crystal, space group, measured, functional, largest instantaneous local magnetic moment along one axis from DMFT [μ_B], maximum persistent local magnetic moment along one axis in the paramagnetic state (DMFT) [μ_B], paramagnetic DFT+DMFT gap [eV]
monoclinic MnC2O4·2H2O, "C2/c, monoclinic", -, "PBEsol+DMFT at 600 K, paramagnetic", 4.88, 4.9, 2.9
MgNiGe2O6, C2/c, -, "PBEsol+DMFT at 600 K, paramagnetic", 1.91, 1.9, 3.7
triclinic W2NiLi2O8, "P-1, triclinic", -, "PBEsol+DMFT at 600 K, paramagnetic", 1.90, 1.9, 3.5
orthorhombic FeLuO3, "Pnma, orthorhombic", "optical gap 2.06 eV (taking the gap as direct, at an unstated temperature, from a Tauc plot of absorbance, on a powder)", "PBEsol+DMFT at 600 K, paramagnetic", 4.69, 4.7, 3.2